Computed values

crystal, space group, system, experimental value, method, remark, result
ZnSr₂As₂, Cmc2₁, free carriers (electrons), -, HSE06+SOC, -, absolute Seebeck coefficient S(T = 600 K) at doping level N = 1e+18 cm⁻³ -365 μV/K; absolute Seebeck coefficient S(T = 600 K) at doping level N = 1e+19 cm⁻³ -191 μV/K; absolute Seebeck coefficient S(T = 600 K) at doping level N = 1e+20 cm⁻³ -104 μV/K
Pt2AlCrO8, Immm, at 600 K, -, r²SCAN, -, 3rd-order/2nd-order force ratio in percent for thermal displacements with classical statistics 16; percentage of the inverse lifetime of heat-carrying phonons due to four-phonon collisions 5; percent of lattice heat conduction due to interband phonon tunneling 2
AlFe₂Ti, P4/mmm, "under biaxial strain of -2.25% in the (100) plane, other dimensions fixed", -, EAM (force field), -, lowest zone-center optical phonon frequency (negative if imaginary) 185.3 cm-1
Al₄₇MnSc₁₆, I4/mmm, nonmagnetic calculation, -, r²SCAN, -, theoretical density 3.12 g/cc; cohesive energy (E_coh) 4.15 eV/atom; density of states at the Fermi energy 0.362 per eV per atom
CF on HfSSe, -, -, -, r2SCAN+rVV10, -, binding energy per unit area 13.2 meV/Å²; interlayer distance d 3.10 Å; interface dipole -0.0621 eV
BSeF, P3m1, -, -, r2SCAN+rVV10, -, specific heat c_v at 298 K 0.508 J/(g K)
Sr2CaRh2, Immm, -, -, r²SCAN, "metallic, and in good metals electrons carry most of the heat", Pugh's ratio B/G 2.17; longitudinal wave velocity 3.61 km s⁻¹; transverse sound velocity 1.93 km s⁻¹; v_m 2.15 km s⁻¹; Debye temperature 215 K; κ_min 0.47 W/m-K
V2Ga5 on InGaAs2(001), -, -, -, r²SCAN, -, interface energy E_int 0.94 J/m²
Zn₂CaP₂, P3̄m1, -, volume = 19.31 Å³/atom (diffraction), PBE0, -, volume 19.2 Å3/atom
HgCa₂NaF₈, Pmmm, -, -, r2SCAN shifted to the HSE06 gap, -, refractive index in the long-wavelength limit 1.88; electronic part of the relative permittivity (ε_el) 3.52; n(589 nm) 1.73; Δn(λ → ∞) 0.515; Δn(589 nm) 1.543; direct absorption edge (α = 1 μm⁻¹) 1.31 eV
hexagonal titanium(0001)/cubic barium fluoride (111), -, -, -, r2SCAN+rVV10, -, minimum atom–atom distance between film and substrate 2.13 Å; interface dipole 3.18 eV
MgCu2-type Al₂Gd, -, -, -, r²SCAN, -, Gd 5d contribution to N(E_F) in states per eV per Gd atom 0.57; Gd 4f contribution to N(E_F) in states per eV per Gd atom 0.029; Al 3p contribution to N(E_F) in states per eV per Al atom 0.15
zinc oxide (112̄0) with a gold(001) overlayer, -, -, "Au on ZnO: Schottky barrier for electrons = 0.65 eV (300 K, n-type, highest reported value)", r2SCAN+rVV10 with HSE06 band edges, -, Schottky barrier height for electrons 0.54 eV
"Fm-3m Pt(110) on I-4 Hg2GeSe4(001), fit 2", -, -, -, r2SCAN+rVV10, this method failed a lab check: work of separation, ideal work of separation (W_sep) 1.89 J/m²
Al₃Mn, I4/mmm, -, "Al3Mn (phase not stated): band gap = 0 eV (metallic, no gap)", "PBEsol+DMFT at 600 K with a fixed double counting, paramagnetic", -, paramagnetic DMFT band gap 0.0 eV; DMFT instantaneous local magnetic moment 2.498 Bohr magnetons; DMFT persistent local moment 1.84 Bohr magnetons
TlLiS₂, Pna2₁, -, -, r²SCAN, -, volume 23.8 Å3/atom
TlKRb₂Cl₄, P2/m, -, -, r2SCAN+rVV10 shifted to the HSE06 gap, -, refractive index in the long-wavelength limit 1.68; electronic part of the relative permittivity (ε_el) 2.82; n(589 nm) 1.71; Δn(λ → ∞) 0.005; Δn(589 nm) 0.006; Abbe's number 32
germanium monosulfide, P2₁/m, "S interstitial (Sᵢ), in the growth limit that most favours this defect", -, r2SCAN+rVV10 with HSE06 band edges, "The perfect crystal gains by a distortion that a defect or a carrier set off in another calculation, so it is probably unstable at 0 K, and these numbers are for the undistorted form", ΔE_f(q = +2) with the Fermi energy at the VBM 2.34 eV; ΔE_f(q = +1) with the Fermi energy at the VBM 1.98 eV; ΔE_f(q = 0) with the Fermi energy at the VBM 1.62 eV; ΔE_f(q = -1) with the Fermi energy at the VBM 2.64 eV
VMo3, Fm-3m, "Nb substituting for V, 1 in 8", -, HSE06, -, substitution energy E_sub 0.23 eV
cubic double perovskite TaScBa₂O₆, -, free carriers (electrons), -, HSE06+SOC, -, absolute Seebeck coefficient S(T = 300 K) at doping level N = 1e+18 cm⁻³ -528 μV/K; absolute Seebeck coefficient S(T = 300 K) at doping level N = 1e+19 cm⁻³ -332 μV/K; absolute Seebeck coefficient S(T = 300 K) at doping level N = 1e+20 cm⁻³ -161 μV/K; absolute Seebeck coefficient S(T = 300 K) at doping level N = 1e+21 cm⁻³ -63 μV/K
Ag2GeTe4, I-42m, -, -, r2SCAN+rVV10, -, worst-axis resistivity scaling figure of merit ρ_0 × λ 24.1 ×10⁻¹⁶ Ω m²
AlAuNiZr, P6₃mc, -, -, r²SCAN, -, Zr 4d orbital occupancy per atom 3.1; mean energy of the filled zirconium 4d states measured from the Fermi level -2.69 eV; Ni 3d orbital occupancy per atom 8.9; mean energy of the filled nickel 3d states measured from the Fermi level -2.16 eV; Au 5d orbital occupancy per atom 9.5; mean energy of the filled gold 5d states measured from the Fermi level -5.98 eV
MoLa₂O₆, I4₁/acd, "substitutional Pm impurity at the La site (PmLa), in the growth limit that most favours this defect", -, r2SCAN with HSE06 band edges, further charges may be stable, energy of defect formation with the Fermi level at the gap centre 0.07 eV
Lu₂Se₂S, Fddd, -, -, r2SCAN+rVV10, -, volume 25.5 Å3/atom